Calculated properties

La1 Lu1 S2 (R-3m, #166) / DFT-r2SCAN / average volume per atom 22.3 A^3/atom
cubic cadmium selenide (F-43m, #216), (110)-plane biaxial strain: +1.2% / DFT-PBEsol / average volume per atom 28.6 A^3/atom; vs experimental value: unstrained CdSe (P63mc): volume = 28.05 Å³/atom (diffraction)